When the Ni 2p core level of Ni4SnAs3 (Imm2) (reference: NiAl, in space group 221) is calculated with r2SCAN, the XPS binding energy referenced to E_F is 852.76 eV, the shift in binding energy is -0.04 eV, the initial-state term of the binding energy shift ΔE_B is 0.09 eV and the screening correction to the initial-state core-level shift is -0.12 eV.
When electrons in wurtzite GaP (P63mc) is calculated with HSE06 with spin–orbit coupling, the largest ratio of power factor to scattering time at 300 K is 56 ×10¹⁰ W/(m K² s), the largest ratio of power factor to scattering time at 600 K is 130 ×10¹⁰ W/(m K² s) and the largest ratio of power factor to scattering time at 900 K is 200 ×10¹⁰ W/(m K² s).
We ran HISS+SOC on Mg3MoP4 (magnesium molybdenum phosphide) (Pmn21) and found that its computed electronic band gap is 1.47 eV.
We ran r2SCAN on the (111) surface plane of ThCuAs2 (thorium copper arsenide) (P4/nmm) and found that its γ_surf is 0.98 J m-2.
When the (001) surface of Ni4Au2Si7 (C2/m) (ending in half a plane of Si over Au) is calculated with r2SCAN, the γ_surf is 1.62 J m-2.
When SrYAu2Ga2 intermetallic (P-3m1) is calculated with r2SCAN, the average Bader volume per Sr atom is 20.2 Å³, the average Bader volume per Y atom is 14.8 Å³, the average Bader volume per Au atom is 30.4 Å³ and the average Bader volume per Ga atom is 20.9 Å³.
We ran HSE06 on Hf on Al's site in amorphous Al2SiO5 (mean over sites) (remark: this method missed its lab check; a learned potential made the glass; HSE06 spreads holes too much in silica) and found that its vertical charge transition level above the VBM, charge 0 to +1 is 3.23 eV, its unrelaxed charge transition level, energy below E_CBM, 0 → +1 in the 0 geometry is 2.51 eV, its vertical charge transition level above the VBM, charge -1 to 0 is 2.29 eV and its unrelaxed charge transition level, energy below E_CBM, -1 → 0 in the -1 geometry is 3.45 eV.
When In3NaP2Te2 (P-4m2) is calculated with r2SCAN, the softest optical mode frequency at q = 0 (negative if unstable) is 25.63 cm^-1.
We ran r2SCAN on Nb2La2O5S2 (I4/mmm) and found that its logarithmic derivative of the magnetic moment with respect to volume is 0.48 and its bulk modulus (K) is 129 GPa.
When TiVRu2 intermetallic (P4/mmm) is calculated with r2SCAN, the worst-axis resistivity scaling figure of merit ρ_0 × λ is 9.39 ×10⁻¹⁶ Ω m² and the degree of spin polarization of the current is 17 %.
We ran r2SCAN on NiAuSn2 intermetallic (Pmmn) and found that its Drude plasma energy ħΩ_p is 5.83 eV, its Fermi velocity v_F (rms) is 7.73 ×10⁵ m/s, its product of electrical resistivity ρ and carrier mean free path λ is 11.7 ×10⁻¹⁶ Ω m², its min. plasma freq. is 5.17 eV, its ω_p,max is 6.19 eV and its product of resistivity and electron mean free path along the most favourable axis is 10.6 ×10⁻¹⁶ Ω m².
When FeAsP (Pmn21) (at T = 600 K) is calculated with r2SCAN, the κ_L ∥ a (within one 100 nm grain) is 17 W m-1 K-1, the lattice thermal conductivity along the b axis within a single 100 nm grain is 11 W m-1 K-1 and the c-axis lattice thermal conductivity of a single 100 nm grain is 13 W m-1 K-1.
We ran r2SCAN+rVV10 with HSE06 band edges on V_{Bi} in SrMg2Bi2 intermetallic (P-3m1) and found that its ZPL (h⁺ capture at q = 0) is 0.94 eV, its Franck–Condon relaxation energy on hole trapping by the 0 charge state is 0.23 eV, its mean phonon energy of the q → q + 1 hole-capture transition with q = 0 is 20 meV, its S (Huang–Rhys, lower bound) for h⁺ capture at q = 0 is 11.5, its classical nonradiative hole-trapping barrier (defect charge 0 before capture) is 0.56 eV and its PL band maximum ħω_max for radiative capture of a VBM hole in charge state 0 is 0.71 eV.
We ran r2SCAN on Mn2AsTe (P-6m2) and found that its cell volume per atom is 20.9 Å³ per atom.
We ran HSE06 on Cr on Mg's site in amorphous CaMgSi2O6 (mean over sites) (remark: this method missed its lab check; a learned potential made the glass; HSE06 spreads holes too much in silica; only 3 of 6 sites gave a value) and found that its vertical charge transition level above the VBM, charge +3 to +2 is 1.27 eV and its unrelaxed charge transition level, energy below E_CBM, +3 → +2 in the +3 geometry is 4.57 eV.
When SnNb3O6 (tin niobium oxide) (P63/mcm) is calculated with r2SCAN (remark: has imaginary modes; without LO-TO splitting), the ω_max(Γ) is 668 cm^-1.
We ran HSE06 with spin–orbit coupling on electrons in the conduction band of SrZrV2O8 (strontium zirconium vanadium oxide) (P-3m1) and found that its largest ratio of power factor to scattering time at 300 K is 10 ×10¹⁰ W/(m K² s), its largest ratio of power factor to scattering time at 600 K is 25 ×10¹⁰ W/(m K² s) and its largest ratio of power factor to scattering time at 900 K is 36 ×10¹⁰ W/(m K² s).
We ran HSE06 with spin–orbit coupling on electrons in the conduction band of ScInF6 (scandium indium fluoride) (R-3) and found that its Seebeck coefficient at 600 K and a carrier concentration of 1e+18 cm⁻³ is -535 μV/K, its Seebeck coefficient at 600 K and a carrier concentration of 1e+19 cm⁻³ is -338 μV/K, its Seebeck coefficient at 600 K and a carrier concentration of 1e+20 cm⁻³ is -157 μV/K and its Seebeck coefficient at 600 K and a carrier concentration of 1e+21 cm⁻³ is -67 μV/K.
When InNaSiF6 (P312) is calculated with PBEsol, the Debye characteristic temperature from elastic data is 207.1 K.
When HfNi2Al5 (I4/mmm) is calculated with r2SCAN, the cell volume per atom is 14.3 Å³ per atom.
When B2 AlCo (Pm-3m) (+1.2% shear deformation between [110] and [001]) is calculated with GW (G₀W₀@PBEsol), the computed electronic band gap is 0.00 eV. In the lab, unstrained AlCo (Pm-3m) shows a band gap of 0 eV (metallic, no gap).
We ran r2SCAN+rVV10 on C6H11N7O4 (P-1) and found that its cell volume per atom is 8.3 Å³ per atom. Experiment gives it a volume of 8.83 Å³/atom (293 K, diffraction).
When SrNi2V2O8 (R-3) (at 300 K) is calculated with r2SCAN+U, the κ_L is 1.8 W m-1 K-1, the lattice thermal conductivity without isotope scattering is 1.8 W m-1 K-1 and the constant-volume heat capacity is 2.61 MJ/(m³ K).
When MnPt12Ga3 intermetallic (P4/mmm) is calculated with r2SCAN, the Mn 3d PDOS at E_F (states/eV/Mn atom) is 0.35, the Pt 5d PDOS at E_F (states/eV/Pt atom) is 0.84, the Ga 4s PDOS at E_F (states/eV/Ga atom) is 0.10 and the Ga 4p PDOS at E_F (states/eV/Ga atom) is 0.092.
We ran r2SCAN+rVV10 with HSE06 band edges on V_{Se} in Ba2SeS (R-3m) (growth conditions most conducive to defect formation) (remark: further charges may be stable) and found that its E_f(q = +2, E_F = E_VBM) is -4.16 eV, its E_f(q = +1, E_F = E_VBM) is -2.51 eV and its E_f(q = 0, E_F = E_VBM) is 0.36 eV.
We ran optB88-vdW on Ba4Ga4SnSe12 (barium gallium tin selenide) (P-421c) and found that its unit cell dimension a is 13.796 Å and its cell parameter along the c axis is 6.511 Å. In the lab, Ba4Ga4SnSe12 (P-421c) shows a = 13.607, c = 6.51 Å (153 K, diffraction).
We ran r2SCAN on BeCd2O3 (beryllium cadmium oxide) (Imm2) ((001) in-plane biaxial strain of -2.4%) and found that its cell volume per atom is 12.1 Å³ per atom.
When hedenbergite (FeCaSi2O6) is calculated with r2SCAN+U and HSE06, the static dielectric constant ε_0 is 9.1. Measurements on it find a static permittivity of 9 (hedenbergite).
We ran GW (G₀W₀@r2SCAN) on WO3 (tungsten oxide) (Im-3) and found that its computed minimum direct band gap is 1.89 eV, its quasiparticle weight at the valence band maximum is 0.70, its QP weight at the CBM is 0.78, its computed SOC-corrected band gap is 1.70 eV and its computed direct band gap with SOC is 1.72 eV. In the lab, WO3 (P21/c) shows a smallest direct gap of 3.5 eV (direct optical gap, photoelectrochemical). In the lab, WO3 (phase not stated) shows a band gap of 2.8 eV (indirect, approximate).
When CrNiPt3 (Cmcm) is calculated with r2SCAN, the mean atoms-in-molecules (AIM) charge on Cr is 1.15 e, the mean atoms-in-molecules (AIM) charge on Ni is 0.31 e and the mean atoms-in-molecules (AIM) charge on Pt is -0.49 e.
We ran HSE06 on Cd6PbTe7 (R3m) and found that its computed lowest direct bandgap is 1.576 eV.
When the (Al_{Mg}–Sc_{Mg}) defect complex in MgO (magnesium oxide) is calculated with HSE06, the transition level ε(2+/+) measured from the VBM is 5.77 eV and the transition level ε(2+/+) measured down from the CBM is 0.77 eV.